AlCa2Pt4Zn3 in P-4m2 by DFT-r2SCAN → ρλ figure of merit along the worst transport axis 21.4 ×10⁻¹⁶ Ω m²
NiPd3Se6Tl2 in P-3m1 by DFT-r2SCAN → in-plane (ab) electron effective mass 0.35 m0, electron effective mass along [001] 0.24 m0
zircon-type EuO4V by DFT-r2SCAN → shear modulus 45.9 GPa, Young's modulus of elasticity 123 GPa, Poisson's ratio 0.34, mass density 5.31 g/cm3, modulus of hydrostatic compression 121 GPa, elastic anisotropy (universal index) 3.3 [observed: bulk modulus = 119 GPa (powder, high-pressure X-ray diffraction in methanol-ethanol-water)]
CaGa2Pt2Sc in P-3m1 by DFT-PBEsol → N(E) within ~0.2 eV of E_F 0.571 states/eV per atom, Voigt–Reuss–Hill shear modulus 33.12 GPa, VRH-averaged elastic modulus E 87.97 GPa, C11 189.3 GPa, C12 111.5 GPa, C13 52.91 GPa
Li5N4Re in Pmmn by SCAN → calculated widest band gap in the vicinity of the Fermi level 3.202 eV, calculated gap between the highest occupied and lowest unoccupied levels 3.202 eV
Al2Ba3P4 in C2/c by r2SCAN+rVV10 → shear modulus 22.6 GPa, Young's modulus of elasticity 58.8 GPa, Poisson's ratio 0.30, mass density 3.94 g/cm3, modulus of hydrostatic compression 49.3 GPa, elastic anisotropy (universal index) 2.1 [observed: Al2Ba3P4 (orthorhombic): density = 4.042 g/cm³ (200 K, X-ray density)]
Co2Pt2Cu3 in I4mm by PET-OMat-S (machine-learned potential) → K_0 169 GPa
Hf4MoSi3 in I4/mcm, under biaxial strain of +0.8% in the (110) plane by DFT-r2SCAN → N(E) within ~0.4 eV of E_F 0.491 states/eV per atom, strain energy 2.428 meV atom⁻¹, mean in-plane normal stress in the tension-positive convention 2.833 GPa
N8Nb5Ta3 in P3m1 by DFT-PBEsol → mean atomic volume 10.6 A^3/atom
C9H14AgN3O5 in P-1 by r2SCAN+rVV10 → stiffness matrix element C45 -0.5 GPa, stiffness matrix element C46 -0.5 GPa, stiffness matrix element C56 -0.6 GPa
K2Cd(SeCN)4·2H2O in C2/c by r2SCAN+rVV10 → average Se Bader charge -0.01 e
I2Sn2Te in R-3m by a fit to the RPA's screening (on r2SCAN's bands) → screening wavenumber 1.12 Å⁻¹
cubic As2Ni, (100) face, spin-paired calculation by DFT (LDA) → electron work function 4.92 eV
Ca3Ni2Si7 in Cmmm by DFT-r2SCAN → volume-normalised absorption cross-section of a small spherical particle in water over 400–700 nm 15 μm²/μm³, volume-normalised absorption cross-section of a small spherical particle in water over 700–1350 nm 5.7 μm²/μm³
Bi3LaMn4O12 in Pm by DFT-r2SCAN → magnetization M 0.80 Bohr magnetons per atom
LuGdO4 in Cm by DFT-PBEsol (remark: doubtful) → electron band mass 4.03 m0
huntite-type B4Ga3NdO12, evaluated at temperature T = 600 K by DFT-r2SCAN → κ_ph 2.7 W/(m K), κ_lat without phonon-isotope scattering 2.7 W/(m K), κ_lat (grain size 100 nm) 2.5 W/(m K), thermal diffusivity of the lattice 0.76 mm²/s, isochoric heat capacity per unit volume 3.57 MJ/(m³ K), mode-heat-capacity-weighted average anharmonic linewidth as a percentage of frequency 3.9
AsRhSb in P2_1/c, V_{As}, growth conditions giving the lowest defect formation energy by r2SCAN with HSE06 band edges → defect formation energy E^f for a mid-gap Fermi level 1.95 eV
Ca2O8Ti3 in C2/m, Ti_{Ca} by r2SCAN with HSE06 band edges (remark: further charges may be stable) → ZPL of the conduction-band-to-defect transition (initial charge state +3) 3.59 eV, lattice reorganization energy λ (e⁻ capture, initial q = +3) 1.54 eV, mean phonon energy ħω for electron capture at q = +3 68 meV, HR factor S, lower limit (e⁻ capture, charge state +3) 22.6, classical energy barrier to non-radiative electron capture by the defect in charge state +3 0.69 eV, photoluminescence peak energy for radiative recombination of a conduction-band electron with the defect in charge state +3 2.06 eV
CuC2S2O6F6 in P-1 by r2SCAN+rVV10 → magnetization M 0.00 Bohr magnetons per atom
CaIrK3O6 in R-3c by DFT-r2SCAN → average K Bader charge 0.85 e, average Ca Bader charge 1.55 e, average Ir Bader charge 2.34 e, average O Bader charge -1.08 e
CuGaSTe in No. 9, Tm replacing Cu, in the growth that favours it most by r2SCAN with HSE06 band edges (remark: further charges may be stable) → defect formation energy E^f for a mid-gap Fermi level 2.92 eV
V3Ge on SiGe(110) by r2SCAN with HSE06 band edges → E_c − E_F at the interface 0.596 eV, E_F − E_v at the interface 0.438 eV
Cd3PbSeTe3 in R3m by DFT (LDA) → calculated VBM–CBM gap 0.55 eV
La2O4SeSi in Pbcm, evaluated at temperature T = 300 K by DFT-r2SCAN → 50% thermal conductivity accumulation frequency at 100 nm grain size 76 1/cm, 90% thermal conductivity accumulation frequency at 100 nm grain size 344 1/cm
Br2Cl2OTaTl in C2 by r2SCAN+rVV10 → shortest Ta–O bond length 1.84 Å, shortest Ta–Cl bond length 2.38 Å, shortest Ta–Br bond length 2.55 Å, shortest Tl–Cl bond length 3.26 Å
Mg0.75Mn0.25Te in P6_3mc, random solid solution by r2SCAN+rVV10 → ΔE_mix 4.9 meV atom⁻¹, enthalpic interaction parameter 0.052 eV per shared site, mass density 4.03 g/cm3, relative volume of mixing ΔV_mix/V_Vegard 0.2 %
MnMoNi2P4 in Pmm2 by DFT-r2SCAN → shear modulus 97.6 GPa, Young's modulus of elasticity 244 GPa, Poisson's ratio 0.25, mass density 6.27 g/cm3, modulus of hydrostatic compression 163 GPa, elastic anisotropy (universal index) 0.17
P4/nmm LaOF(100) on Cmcm CaPtO3(110) by r2SCAN+rVV10 → work per unit area to separate the interface into two free surfaces 1.42 J/m², shortest interatomic distance across the interface 2.06 Å, interface dipole barrier -1.60 eV
InO4Ta in Cmcm by TPSS → electron band mass 0.59 m0
Li4Sb2Sr in R-3m by DFT-r2SCAN (remark: without LO-TO splitting) → maximum zone-center phonon frequency (no LO-TO splitting) 386 1/cm
BiIMgSr in R-3m by r2SCAN+rVV10 → shortest Mg–Bi bond length 2.93 Å, shortest Sr–I bond length 3.28 Å